DFT results

At the r2SCAN+rVV10 level, Rb3PaNp2S6 (C2/m) shows a computed band gap with spin-orbit coupling of 0.00 eV.

At the DFT (r2SCAN) level, Zn substituting for Ag (site 4 of 4) in Ag4HgGe2S7 (Cc) (1 in 8) shows a lattice constant a of 17.85 Å, a lattice constant b of 6.885 Å, a lattice constant c of 10.34 Å, a mean distance from the doped site to its 4 nearest neighbours of 2.361 Å and a change in volume per atom of -0.127 %.

At the DFT (r2SCAN) level, a neutral N-site vacancy (V_N) in AcN2 (C2/c) shows a change of the net moment by a vacancy of 0.00 μB.

According to DFT (r2SCAN), FeCo2Zn (P4/mmm) has a resistivity times mean free path along worst axis of 36.9 ×10⁻¹⁶ Ω m².

According to AM05, PdPt3Ag2Ga2 (I4mm) (remark: doubtful: it includes the strain energy of another functional's geometry) has an energy of mixing from Pt2AgGa and Pd2AgGa in the P4/mmm structure of -4.009 meV/atom.

At the hybrid DFT (HSE06) level, Zr2N2Te (P-3m1) (uniaxial strain ε = -0.75% along [11-20]) shows a density of states within about 0.2 eV of the Fermi level of 0.074 states/eV per atom.

According to r2SCAN+U, RbAg2FeV2O8 (P-3) has a rms displacement at 298 K (Rb, c) of 0.102 Å, a rms displacement at 298 K (Rb, perpendicular to c) of 0.128 Å, a rms displacement at 298 K (Ag, c) of 0.135 Å, a rms displacement at 298 K (Ag, perpendicular to c) of 0.110 Å, a rms displacement at 298 K (Fe, c) of 0.088 Å and a rms displacement at 298 K (Fe, perpendicular to c) of 0.075 Å.

At the GW (G0W0 from PBEsol) level, ordered LiSn0.5Ge0.5SeS (Fmm2) shows a computed band gap of 2.30 eV.

At the EAM (force field) level, Fe3CoPt4 (P4/mmm) (remark: without LO-TO splitting) shows a top optical phonon of 239 cm-1.

According to DFT (r2SCAN), La6Al2SiS14 (P3) has an electrons per atom (filled shells, La 5d) of 1.7, an electrons per atom (filled shells, La 4f) of 0.2, a band centre from the valence band top (filled shells, La 4f) of -1.44 eV, an electrons per atom (filled shells, Al 3p) of 1.7, an electrons per atom (filled shells, Si 3p) of 2.2 and an electrons per atom (filled shells, S 3p) of 4.7.

According to DFT (r2SCAN), Y3Fe2Ge3 (Cmcm) has a nearest neighbours (Fe–Ge) of 2.44 Å and a nearest neighbours (Y–Ge) of 2.95 Å.

At the B3PW91 level, ordered Ga0.2Al0.8As (I-4m2) (uniaxial strain ε = +1% along [110]) shows a computed band gap of 2.44 eV.

At the r2SCAN+rVV10 level, C6H13N15O5 (P-1) shows an electron mass (at 2° from [1−10]) of 13 m_e, an electron mass (at 6° from [111]) of 27 m_e and an electron mass (at 15° from [11−1]) of 47 m_e.

According to r2SCAN+U, Fe2RhBO6 (P21/c) has an energy of formation of -1.76 eV/atom.

Measurements on TbMnO3 (Pnma) find an ordered moment of 3.9 μB (single crystal, for Mn, 15 K, neutron diffraction). According to r2SCANh, perovskite TbMnO3 (remark: 4f moments left out) has a spin moment of Mn of 3.27 μB.

Measurements on unstrained GaSe (P63/mmc) find a volume of 24.24 Å³/atom (diffraction). At the PET-OMat-S+D3(BJ) (machine-learned potential) level, beta-GaSe (P63/mmc) (+1% biaxial strain in the (10-10) plane) shows a volume of 25.0 Å³/atom.

Experiment gives C6H14F2N2O10Sn2 (P-1) a volume of 9.83 Å³/atom (diffraction). At the rVV10 level, C6H14F2N2O10Sn2 (P-1) shows a volume of 9.7 Å³/atom.

At the r2SCAN+rVV10 shifted to the HSE06 gap level, CsLaHgS3 (Cmcm) shows a refractive index at long wavelengths of 2.26, an electronic permittivity of 5.09, a refractive index at 589 nm of 2.38, a birefringence at long wavelengths of 0.159, a birefringence at 589 nm of 0.187 and a Abbe number of 12.

At the DFT (r2SCAN) level, Mn2RuAl (F-43m) shows a net moment of 0.00 μB/atom.

At the r2SCAN+rVV10 level, Cs3GaPu2Br9 (P-3m1) shows a computed band gap of 0.00 eV.

At the r2SCAN+U level, Sr3YFeO6 (R-3c) shows a volume of 14.3 Å³/atom.

According to DFT (r2SCAN), NaErSe2 (R-3m) (calculated at 600 K) has a cubic forces at classical thermal displacements percent of harmonic of 29, a four phonon percent of heat carrying phonons scattering of 19 and a tunnelling percent of conductivity of 9.

At the DFT (r2SCAN) level, LiZr(CO3)(PO4) (P21) shows a volume of 15.0 Å³/atom.

According to r2SCAN with HSE06 band edges, LaS on top of β-Ga2O3 (100) (remark: this method failed its lab check) has an electron barrier of 0.14 eV and a hole barrier of 4.05 eV.